First-principles data

P-4m2 InGaP2(100) [zincblende (110)] on Cm AlGa3N4(010) [wurtzite (11-20)]
functional: r2SCAN+rVV10
interfacial work of separation: 1.33 J m-2
closest atomic contact across the interface: 1.76 Å
interfacial dipole: 0.46 eV

melt-quenched amorphous Si$_{23.1}$Sr$_{9.2}$Ca$_{6.2}$O$_{61.5}$
functional: r2SCAN+rVV10
remark: a learned potential made the glass
density ρ: 3.11 g/cc

MnCr$_2$Se$_6$ in C2/m
functional: r2SCAN+rVV10
ρλ along the worst axis: 36.3 ×10⁻¹⁶ Ω m²
current spin polarization: 35 %

MgPd3Ga in Cmcm
functional: DFT (r2SCAN)
computed band gap E$_g$: 0.0 eV

Ca$_2$Ni$_3$O$_8$ in C2/m
functional: r2SCAN+U
C$_{44}$: 81.9 GPa
C$_{55}$: 75.9 GPa
C$_{66}$: 29.9 GPa
C$_{15}$: -1.9 GPa
C$_{25}$: -0.1 GPa
C$_{35}$: -9.4 GPa

BiCuO$_2$ in P2$_1$/m
functional: hybrid DFT (HSE06)
computed band gap E$_g$: 1.8 eV

Hf$_2$SnB in R$\bar{3}$m
functional: DFT (r2SCAN)
DOS at the Fermi level (SOC included): 0.24 per eV per atom

TaSiNi$_{12}$Ga$_2$ in I4/mmm
functional: DFT (r2SCAN)
density ρ: 9.803 g/cc
mean nearest-neighbor separation: 2.472 Å
unit-cell parameter a: 5.048 Å
c: 13.99 Å
mean Si-site bond distance (CN = 12): 2.478 Å

YTaO$_4$ in I4$_1$/amd
functional: PET-MAD-S 1.6+D3(BJ) (machine-learned potential)
volume: 14 Å³/atom
measured: YTaO4 (P2/c): volume = 12.21 Å³/atom (diffraction)

Cu$_5$Ag$_4$ in I4/mmm
functional: DFT (r2SCAN)
ρλ along the worst axis: 9.16 ×10⁻¹⁶ Ω m²

Zr4RuCu3 in P4/mmm, 99Ru Mössbauer spectrum
functional: DFT (r2SCAN)
Ru isomer shift δ (vs. Ru metal): 0.25 mm/s
nuclear quadrupole coupling constant of ruthenium: -0.20 mm/s
electric field gradient V$_{zz}$ at Ru: -2.64 ×10²¹ V/m²
EFG asymmetry parameter η at the Ru site: 0.00

Cd$_3$Se$_2$S in Cc, point defect $\mathrm{Va_{Se}}$, on the 4a site, fractional coordinates 0.38, 0.08, 0.13
functional: DD-RSH-CAM
(+2/0) level relative to the valence band maximum: 1.56 eV
(+2/0) level's depth below the conduction band minimum: 0.64 eV

NSe$_2$ in P1
functional: DFT (r2SCAN)
Kurtz–Perry effective second-harmonic generation coefficient d$_{KP}$: 59.1 pm/V
largest nonlinear optical coefficient d with fundamental and second harmonic polarised in the same direction: 96.5 pm/V
Miller's ratio: 0.810 pm/V

Sc2Pd2Zn3 in C2/m
functional: DFT (r2SCAN)
absolute value of the nuclear quadrupole coupling constant of palladium: 161 MHz
maximum palladium nuclear quadrupole resonance (NQR) frequency: 48.3 MHz

MoSeS in P$\bar{3}$m1, point defect $\mathrm{Re_{Mo}}$
functional: r2SCAN+rVV10 with HSE06 band edges
ZPL energy for hole capture by the 0 charge state: 0.87 eV
E$_{rel}$ (h⁺ capture at q = 0): 0.12 eV
mean phonon energy E$_{ph}$ for capture of a hole by the 0 charge state: 24 meV
Huang–Rhys factor S (lower bound, hole capture, q = 0): 4.9
ΔE$_b$ (classical, nonradiative hole capture, q = 0): 1.23 eV
peak emission energy E$_{em}$ for hole capture at charge 0 (if radiative): 0.76 eV

SrPbO$_3$ in R$\bar{3}$c
functional: MS-B86bl
remark: doubtful
hole eff. mass (directional harmonic avg.): 0.974 m0